| Compound | Space group | System | measured | Functional | Remark | Result |
|---|---|---|---|---|---|---|
| SnCoHf2 | P21/m, monoclinic | - | - | PBEsol+DMFT | - | electronic heat capacity coefficient γ 9.284 mJ/(mol K²) |
| AlZrSb2 | Amm2, orthorhombic | - | - | r²SCAN | - | energy above hull 62 meV/atom; cohesive energy 4.08 eV/atom; states at Fermi level 0.27 per eV per atom; unenhanced Sommerfeld coefficient 2.56 mJ/(mol K²); density 6.53 g/cm³; formation energy with spin-orbit coupling -0.492 eV/atom |
| Ni2In3:Zn,Al (3 Zn_Ni per 8 Ni sites, 2 Al_In per 12 In sites) | - | - | - | r²SCAN | it fails the test of stability | volume change on forming from the elements -3.97 %; heat of formation -0.125 eV/atom; energy above competing phases 0.11 eV/atom |
| SrNb4Se8 | C2/m | - | - | r2SCAN+rVV10 | - | energy above hull 76 meV/atom; cohesive energy 5.07 eV/atom; states at Fermi level 0.07 per eV per atom; unenhanced Sommerfeld coefficient 2.1 mJ/(mol K²); density 5.49 g/cm³ |
| Sc6PTe5 | C2/m | - | - | r²SCAN | - | energy above hull 13 meV/atom; cohesive energy 4.66 eV/atom; states at Fermi level 0.54 per eV per atom; unenhanced Sommerfeld coefficient 15.2 mJ/(mol K²); density 5.29 g/cm³; formation energy with spin-orbit coupling -1.412 eV/atom |
| CoMnC2 | Amm2, orthorhombic | external pressure of 6 GPa | - | PBEsol+DMFT | - | electronic heat capacity coefficient γ 6.480 mJ/(mol K²) |
| AlNiLa3S7 | P63, hexagonal | - | - | r²SCAN | - | isochoric heat capacity (50 K) 73 J/(mol K); isochoric heat capacity (100 K) 167 J/(mol K); isochoric heat capacity (200 K) 247 J/(mol K); isochoric heat capacity (298 K) 272 J/(mol K); isochoric heat capacity (600 K) 292 J/(mol K); isochoric heat capacity (1000 K) 296 J/(mol K) |
| Be2SiO4 | Pmn21, orthorhombic | - | Be2SiO4 (phenacite, R-3): heat capacity = 22.84 cal/(mol K) (298 K) | r2SCAN, quasi-harmonic to first order, at constant pressure, with the electrons' part, if any | - | heat capacity at constant pressure at 300 K by r2SCAN 97.3 J/(mol K) |
| Hf2Pt3Ni3 | Pmmm | - | - | PBEsol+DMFT | - | electronic heat capacity coefficient γ 4.664 mJ/(mol K²) |
| VWSe4 | P-6m2 | - | - | r2SCAN+rVV10 | - | energy above hull 4 meV/atom; cohesive energy 4.75 eV/atom; states at Fermi level 0.07 per eV per atom; unenhanced Sommerfeld coefficient 1.02 mJ/(mol K²); density 7.40 g/cm³; formation energy with spin-orbit coupling -0.719 eV/atom |
| YScN2 | P4/nmm, tetragonal | - | - | PET-OMAD-S (machine-learned potential) | - | lowest optical phonon at the zone centre (negative if imaginary) 138.9 cm⁻¹; mean linear thermal expansion coefficient at 300 K 9.320 10⁻⁶/K; thermal expansion coefficient across the c axis at 300 K 10.21 10⁻⁶/K; thermal expansion coefficient along the c axis at 300 K 7.537 10⁻⁶/K; mean Grüneisen parameter at 300 K 1.912; heat capacity at constant pressure at 300 K 81.32 J/(mol K) |
| CaGe3 | I4/mmm | - | Sommerfeld coefficient = 6.32 mJ/(mol K²) (from the heat capacity) | r²SCAN | - | energy above hull 164 meV/atom; cohesive energy 3.69 eV/atom; states at Fermi level 0.37 per eV per atom; unenhanced Sommerfeld coefficient 3.52 mJ/(mol K²); density 5.15 g/cm³ |
| Sn2Ba6NF | Fm-3m, cubic | - | - | r2SCAN+rVV10 | - | energy above hull 0.0 meV/atom; cohesive energy 3.95 eV/atom; states at Fermi level 0.02 per eV per atom; unenhanced Sommerfeld coefficient 0.5 mJ/(mol K²); density 5.48 g/cm³; formation energy with spin-orbit coupling -1.351 eV/atom |
| CoSc2Si2 | Pbam, orthorhombic | - | - | r²SCAN | - | energy above hull 94 meV/atom; cohesive energy 5.15 eV/atom; states at Fermi level 0.50 per eV per atom; unenhanced Sommerfeld coefficient 5.85 mJ/(mol K²); density 4.31 g/cm³ |
| Sc4Mg3Cu | P4/mmm | - | - | r²SCAN | - | energy above hull 19 meV/atom; cohesive energy 3.22 eV/atom; states at Fermi level 0.77 per eV per atom; unenhanced Sommerfeld coefficient 14.48 mJ/(mol K²); density 3.00 g/cm³ |
| Ga3PtBa2 | Pmm2, orthorhombic | - | - | r²SCAN | - | energy above hull 70 meV/atom; cohesive energy 3.72 eV/atom; states at Fermi level 0.45 per eV per atom; unenhanced Sommerfeld coefficient 6.30 mJ/(mol K²); density 6.79 g/cm³; formation energy with spin-orbit coupling -0.667 eV/atom |
| Sr2PdCu3As4 | P-4m2 | - | - | r²SCAN | - | energy above hull 26 meV/atom; cohesive energy 3.73 eV/atom; states at Fermi level 0.41 per eV per atom; unenhanced Sommerfeld coefficient 9.6 mJ/(mol K²); density 6.77 g/cm³ |
| SnAg2Ca3 | P-3m1, trigonal | - | - | r²SCAN | - | energy above hull 38 meV/atom; cohesive energy 3.03 eV/atom; states at Fermi level 0.30 per eV per atom; unenhanced Sommerfeld coefficient 4.20 mJ/(mol K²); density 4.84 g/cm³; formation energy with spin-orbit coupling -0.485 eV/atom |
| VNi8B2 | C2/m | - | - | r²SCAN | - | energy above hull 85 meV/atom; cohesive energy 5.12 eV/atom; states at Fermi level 0.56 per eV per atom; unenhanced Sommerfeld coefficient 14.5 mJ/(mol K²); density 8.28 g/cm³ |
| Pt2LaCa3 | Pmc21, orthorhombic | - | - | r²SCAN | - | energy above hull 47 meV/atom; cohesive energy 4.41 eV/atom; states at Fermi level 0.70 per eV per atom; unenhanced Sommerfeld coefficient 9.96 mJ/(mol K²); density 6.68 g/cm³; formation energy with spin-orbit coupling -0.796 eV/atom |
| alpha-MnAs | - | - | standard entropy = 60 J/(mol K) (hexagonal, 298 K) | r2SCAN, harmonic | - | ratio of the lowest phonon gap's upper edge to its lower (1 if there is no gap) by r2SCAN 1; zero-point energy by r2SCAN 30.2 meV per atom; vibrational entropy at 298 K by r2SCAN 66.8 J/(mol K) |
| Ru2CoHfC | P4/mmm, tetragonal | - | - | r²SCAN | - | energy above hull 131 meV/atom; cohesive energy 6.56 eV/atom; states at Fermi level 0.26 per eV per atom; unenhanced Sommerfeld coefficient 3.05 mJ/(mol K²); density 11.81 g/cm³; formation energy with spin-orbit coupling -0.303 eV/atom |
| KAs4O6Br | P6/mmm | - | - | r2SCAN+rVV10 | - | isochoric heat capacity (50 K) 76 J/(mol K); isochoric heat capacity (100 K) 137 J/(mol K); isochoric heat capacity (200 K) 200 J/(mol K); isochoric heat capacity (298 K) 238 J/(mol K); isochoric heat capacity (600 K) 280 J/(mol K); isochoric heat capacity (1000 K) 292 J/(mol K) |
| RuPbBaGe2 | I4mm, tetragonal | - | - | PBEsol+DMFT | - | electronic heat capacity coefficient γ 9.060 mJ/(mol K²) |